Calculated properties

Crystal & Space group & Theory & Maximum Pourbaix decomposition energy per Ni atom at pH 14 from 0.6 to 1.5 V [eV] \\
\hline
Ni$_3$TeO$_6$ & R3 & derived from a Pourbaix diagram (r²SCAN+U, with tabulated energies of ions and oxides) & 0.31 \\